First-principles data

| compound | space group | system | experiment | theory | V/N [A^3/atom] |
|---|---|---|---|---|---|
| tetragonal dinickel boride | #140 | under 1.5 GPa pressure | Ni2B (I4/mcm) at ambient pressure: volume 8.82 Å³/atom (diffraction) | MS-PBEl | 8.5 |
| cubic cesium strontium chloride | - | - | - | r2SCAN+rVV10 | 35.6 |
| C49 hafnium digermanide | - | - | volume 18.03 Å³/atom (diffraction) | r2SCAN+D3(BJ)-ATM | 17.6 |
| tetragonal zinc thioaluminate | #82 | - | ZnAl2S4 (Fd-3m): volume 17.88 Å³/atom (diffraction) | r2SCAN+rVV10 | 20.5 |
| tetragonal GaAu₂Sr₅ | #140 | - | - | r²SCAN | 34.0 |
| orthorhombic CuLaCaSeS₂ | #63 | - | - | r²SCAN | 23.9 |
| cubic tantalum trialuminide | #225 | - | TaAl3 (I4/mmm): volume 15.75 Å³/atom (293 K, diffraction) | HSE | 16.3 |
| monoclinic palladium diphosphide | #15 | - | - | r2SCAN+rVV10 | 16.7 |